1. Co<sub>4</sub>As<sub>3</sub>PSeS<sub>3</sub> (space group #146): HSE volume 14.3 Å³/atom
2. CaC2-type barium dioxide, ε_[110] = -1.5%, uniaxial: r²SCAN volume 16.5 Å³/atom; vs experiment: unstrained BaO2 (I4/mmm): volume = 16.52 Å³/atom (diffraction)
3. BaNiO2 (space group Cmcm): r²SCAN volume 15.7 Å³/atom; vs experiment: volume = 15.66 Å³/atom (diffraction)
4. tellurium(VI) oxide (space group #15), spin polarisation off: r²SCAN volume 13.8 Å³/atom; vs experiment: TeO3 (R-3c): volume = 11.35 Å³/atom (diffraction)
5. Fe<sub>5</sub>Ti<sub>3</sub>O<sub>12</sub> (space group #1): r2SCAN+U volume 10.5 Å³/atom
6. tungsten(IV) chloride (space group #12): r2SCAN+D4 volume 23.5 Å³/atom
7. Ti<sub>2</sub>CSb (space group #194): r²SCAN volume 14.9 Å³/atom
8. In4N3P (space group P3m1): GGA-PBEsol volume 17.6 Å³/atom
9. AgNiCo3O8 (space group C2/m): r2SCAN+U volume 11.4 Å³/atom
10. CsKFe4S6 (space group Amm2): r²SCAN volume 24.8 Å³/atom
11. Ta<sub>6</sub>C<sub>5</sub> (space group #12), (001) biaxial strain, ε = +1%: r2SCAN+SOC volume 12.1 Å³/atom
12. Au<sub>2</sub>InGaTe<sub>4</sub> (space group #121): vdW-DF2 volume 36.4 Å³/atom
13. SrAg5 (space group F-43m): GGA-PBEsol volume 20.1 Å³/atom; vs experiment: SrAg5 (P6/mmm): volume = 21.47 Å³/atom (diffraction)
14. Sc<sub>5</sub>SnTe<sub>5</sub> (space group #12): GGA-PBEsol volume 26.2 Å³/atom
15. Zn<sub>8</sub>SeTe<sub>7</sub> (space group #156), (10-10) biaxial strain, ε = -3%: GGA-PBEsol volume 26.2 Å³/atom
16. PbCdSnS<sub>3</sub> (space group #156): r²SCAN volume 23.8 Å³/atom
17. CrP<sub>2</sub>N<sub>5</sub> (space group #2): HSE06+D3 volume 12.8 Å³/atom
18. Y2TeSe2 (space group Immm): HSE06+D3 volume 30.2 Å³/atom
19. Ti<sub>5</sub>Co<sub>4</sub>Cu (space group #123): r²SCAN volume 13.6 Å³/atom
20. Ni<sub>8</sub>Ga<sub>2</sub>Al (space group #71): r²SCAN volume 11.7 Å³/atom
21. La<sub>5</sub>Ru<sub>2</sub>Zn (space group #140): r²SCAN volume 27.8 Å³/atom
22. HfTaZr (space group P4/nmm): GGA-PBEsol volume 20.2 Å³/atom
23. Fe2Co7Pt3 (space group Cm), -1% biaxial strain in the (001) plane: PET-OMat-S (machine-learned potential) volume 12.2 Å³/atom
24. PdNi<sub>3</sub>GeSi (space group #156): PET-OMat-S (machine-learned potential) volume 12.3 Å³/atom
25. TlMn3S6 (space group P-3m1): r2SCAN+rVV10 volume 19.0 Å³/atom
26. RbNa<sub>2</sub>LiI<sub>4</sub> (space group #63): r2SCAN+rVV10 volume 35.7 Å³/atom
27. MgHgCdSe<sub>3</sub> (space group #156): PET-OMAD-S (machine-learned potential) volume 27.7 Å³/atom
28. α-LiNH2 (space group I-4): r²SCAN volume 7.8 Å³/atom; vs experiment: volume = 8.13 Å³/atom (diffraction)
29. TiGeTe (space group #129): vdW-DF3-opt2 (remark: doubtful: it relaxed to a cell whose proportions differ from the given one's by over 8%) volume 19.8 Å³/atom
30. Nb<sub>6</sub>PdPt (space group #200): OFR2 volume 17.0 Å³/atom
31. KRhTe<sub>2</sub> (space group #164): r²SCAN volume 28.3 Å³/atom
32. Co<sub>3</sub>PdNi<sub>4</sub> (space group #12), at 2.5 GPa: GGA-PBEsol volume 10.8 Å³/atom